First-principles data

As measured, Ca2SiO4 (P21/c) has a heat capacity of 128.6 J/(mol K) (298.15 K, evaluated compilation).
Task: estimate the a learned potential, harmonic, at constant volume, without any electrons' part, on a structure that the potential relaxed and DFT didn't result for beta-Ca2SiO4 (space group P21/c).
Answer: harmonic heat capacity at 298 K by a learned potential 125.3 J/(mol K)

Task: estimate the a learned potential, harmonic, at constant volume, without any electrons' part, on a structure that the potential relaxed and DFT didn't result for cubic La2Zr2O7 (space group Fd-3m, No. 227).
Answer: harmonic heat capacity at 298 K by a learned potential 219 J/(mol K)

Q: What does a learned potential, harmonic, at constant volume, on a structure that the potential relaxed and DFT didn't give for triclinic RbH3P2O6 (space group P-1, No. 2)?
A: The harmonic heat capacity at 298 K by a learned potential is 163 J/(mol K).

Q: What does PET-MAD, harmonic, at constant volume, on a structure that the potential relaxed and DFT didn't give for tetragonal MgMoO (space group P4/nmm, No. 129)?
A: The harmonic heat capacity at 298 K by a learned potential is 61.5 J/(mol K).

In the lab, Al2TiO5 (Cmcm) shows a heat capacity of 136.4 J/(mol K) (298 K).
Task: estimate the a learned potential, harmonic, at constant volume, without any electrons' part, on a structure that the potential relaxed and DFT didn't result for Al2TiO5 (space group C2/c).
Answer: harmonic heat capacity at 298 K by a learned potential 133.6 J/(mol K)

Q: What does a learned potential, harmonic, at constant volume, without any electrons' part, on a structure that the potential relaxed and DFT didn't give for hexagonal KNi3Ge2 (space group P63/mmc, No. 194)?
A: The harmonic heat capacity at 298 K by a learned potential is 140.4 J/(mol K).

Task: estimate the PET-MAD, harmonic, at constant volume, on a structure that the potential relaxed and DFT didn't result for monoclinic AuInMoS4 (space group P2, No. 3).
Answer: harmonic heat capacity at 298 K by a learned potential 156.1 J/(mol K)

Task: estimate the PET-MAD, harmonic, at constant volume, on a structure that the potential relaxed and DFT didn't result for monoclinic YCu3O6 (space group C2/c, No. 15).
Answer: harmonic heat capacity at 298 K by a learned potential 190 J/(mol K)

Q: What does PET-MAD, harmonic, at constant volume, on a structure that the potential relaxed and DFT didn't give for monoclinic ZnAl2SnO6 (space group Cm, No. 8)?
A: The harmonic heat capacity at 298 K by a learned potential is 177 J/(mol K).

Q: What does a learned potential, harmonic, at constant volume, on a structure that the potential relaxed and DFT didn't give for Na6Mg12ScAlP12O48 (space group R-3) (element: Mg)?
A: The harmonic heat capacity at 298 K by a learned potential is 1304 J/(mol K).

Task: estimate the PET-OMat, harmonic, at constant volume, on a structure that the potential relaxed and DFT didn't result for rhombohedral CaFeIn3O4 (space group R-3m, No. 166).
Answer: harmonic heat capacity at 298 K by a learned potential 196.2 J/(mol K)

Q: What does PET-MAD, harmonic, at constant volume, on a structure that the potential relaxed and DFT didn't give for triclinic ZrWO5 (space group P-1, No. 2)?
A: The harmonic heat capacity at 298 K by a learned potential is 130.9 J/(mol K).